Simulation summary

C₁₆H₁₀AgClN₄O₆ (P-1) by HSE → calculated bandgap energy 3.50 eV
SbRh₃ (Pm-3m) by SCAN → calculated bandgap energy 0.00 eV
BaYCuCoO₅ (P4/nmm) by HSE → calculated bandgap energy 2.47 eV
La₆Ge₂SiSe₃ (C2/m) by r²SCAN+rVV10 → calculated bandgap energy 0.00 eV
Hf₄Co₂Cu (R-3m), uniaxially strained by -2.4% along [0001] by optB88-vdW → calculated bandgap energy 0.00 eV
RuPb₂ (P4/mmm) by HSE → calculated bandgap energy 0.00 eV
thoreaulite (Ta₂SnO₆), -1.5% isotropic strain within the (010) plane by DD-RSH-CAM → calculated bandgap energy 3.46 eV
Sc₂ZnC₂ (I4/mmm) by HSE → calculated bandgap energy 0.00 eV
SbOF (P2₁/m) by HSE → calculated bandgap energy 4.28 eV
Na₂In₂GeS₆ (Cc), lattice parameters and atomic positions from r2SCAN+rVV10 by evGW0 → calculated bandgap energy 4.31 eV; vs expt.: band gap = 3.17 eV (powder, 298 K, UV-vis diffuse reflectance)
Zr₆Cr₃Ir₂Pd (Cmmm) by r²SCAN+rVV10 → calculated bandgap energy 0.00 eV
Cs₂MnF₆ (P-3m1) by HSE → calculated bandgap energy 5.44 eV
KN₃ (R-3m), shear strain of +2.25% between the [1-100] and [11-20] directions by GGA-PBEsol → calculated bandgap energy 4.30 eV
Au3BiSe4 (C2/m) by HSE → calculated bandgap energy 0.00 eV
V₂WMo (Fm-3m), at 6 GPa by HSE → calculated bandgap energy 0.00 eV
GaSc2BP4 (Pm) by r²SCAN → calculated bandgap energy 0.00 eV